First-principles data

cubic zinc sulphide, +2% uniaxial strain along [110] / DFT (PBEsol) / computed bandgap energy: 2.00 eV [observed: unstrained ZnS (zincblende, F-43m): band gap 3.66 eV (300 K, direct)]
rock-salt calcium telluride / DFT (PBEsol) / bulk modulus: 41 GPa [observed: bulk modulus 41.8 GPa (rocksalt)]
Ta2NbPd2 (I4/mmm), wavelength: 633, thickness: 10 / r2SCAN meta-GGA / plasma energy (minimum over polarisation directions): 3.88 eV / first plasmon energy: 12.85 eV / spectral width of the transparent region above the lowest plasmon frequency: 0.00 eV / reflectivity R(λ = 633 nm): 54 % / −ε′/ε″ (633 nm): 0.00 / CIE 1976 lightness (L*): 77
rock-salt VN (Fm-3m), no spin / r2SCAN meta-GGA / G-modulus: 170 GPa / modulus of elasticity: 437 GPa [observed: VN (Fm-3m): shear modulus 159 GPa (isotropic average); VN (NaCl type, Fm-3m): Young's modulus 357 GPa]
IrFeY (Imma) / r2SCAN meta-GGA / enthalpy of formation: -0.59 eV atom⁻¹
TcNb$_3$Cs$_2$O$_{12}$ (R3m), no spin / r2SCAN meta-GGA / density: 4.80 g/cm³ / cohesive energy: 5.87 eV atom⁻¹
BN (P-6m2), sheet, 3 layers / r2SCAN+rVV10 / cleaving energy: 0.40 J/m2
CsMgI$_3$ (cesium magnesium iodide) (P6$_3$/mmc), ion: Mn2+ / a hybrid's calculation of manganese's light (HSE06 ΔSCF on r2SCAN+U's structure, scaled to measurement) / Mn²⁺ photoluminescence (PL) energy: 1.87 eV
Ag$_3$TlMg$_4$ (Im-3m) / DFT-LDA / D(E) averaged from about 0.4 eV below to about 0.4 eV above E$_F$: 0.265 states/eV per atom / energy relative to the composition-weighted average of MgTl and MgAg in their Pm-3m forms: 33.32 meV atom⁻¹
Cu$_4$KP$_2$ (Cmmm) / r2SCAN+rVV10 / average volume per atom: 17.0 Å3/atom
Co2SbAs (P-6m2) / r2SCAN meta-GGA / transport spin polarization (negative if minority spins dominate): 0.0 %
Cu3VSe4 (P-43m) / HSE06 hybrid DFT / computed minimum vertical gap between the valence and conduction bands: 2.01 eV
Pb3CdS4 (R-3m) / DFT (PBEsol) / second-order elastic constant C$_{13}$: 51.35 GPa / second-order elastic constant C$_{33}$: 92.89 GPa / second-order elastic constant C$_{44}$: 35.70 GPa / Hill-averaged Poisson ratio: 0.320 / longitudinal sound velocity v$_l$ (polycrystalline): 3.692 km/s / polycrystalline transverse sound velocity: 1.898 km/s
Sr2CuFeO3Se (P4/nmm) / r2SCAN meta-GGA / computed minimum vertical gap between the valence and conduction bands: 0.72 eV
NaPb3 (Pm-3m) / DFT (PBEsol) (remark: doubtful) / mean Fermi velocity ⟨v$_F$⟩: 5.997 10⁵ m/s
Ba3Au (Immm) / anisotropic Eliashberg theory in PBEsol / superconducting transition temperature from anisotropic Eliashberg theory: 0.0 K
monoclinic trirutile Ta$_2$CrO$_6$, transition: Néel / r2SCAN+U fit to orders / mean-field Néel temperature T_N from energy mapping: 36 K / Curie–Weiss temperature Θ$_{CW}$ from exchange parameters fitted to magnetic orderings: 13 K / width of the magnon spectrum from mapping the energies of magnetic orders onto a spin model: 7 meV / magnon speed from a fit to the energies of magnetic configurations: 1.6 km/s [observed: Curie-Weiss temperature -30 K (from the magnetic susceptibility, on a powder)]
delafossite CuRhO2 (R-3m), Ni substituting for Cu, 1 in 7 / mBJ / net spin magnetisation per cell: 1 μ_B / maximum spin magnetic moment on a single atom: 0.790 μ_B
MoW$_2$TaC$_4$ (Pmm2) / r2SCAN meta-GGA / softest optical mode frequency at q = 0 (negative if unstable): 150.9 cm^-1
InBPSb (Pmm2) / r2SCAN meta-GGA / softest optical mode frequency at q = 0 (negative if unstable): 57.68 cm^-1
BaSr2Ca (Fm-3m) / r2SCAN meta-GGA / density: 2.72 g/cm³ / Fermi-level density of states: 0.88 per eV per atom
Be$_2$CaP$_2$ (P-3m1) / PBEsol+D3(BJ) / orientationally averaged effective hole mass (harmonic average): 0.263 m_0
SnPdS (P2$_1$3) / r2SCAN+rVV10 / net spin moment: 0.00 μB/atom
ordered Ga$_{0.8}$Al$_{0.2}$As (Imm2), (100) face, 6.0 Å film / r2SCAN meta-GGA / surface electron affinity χ: 4.79 eV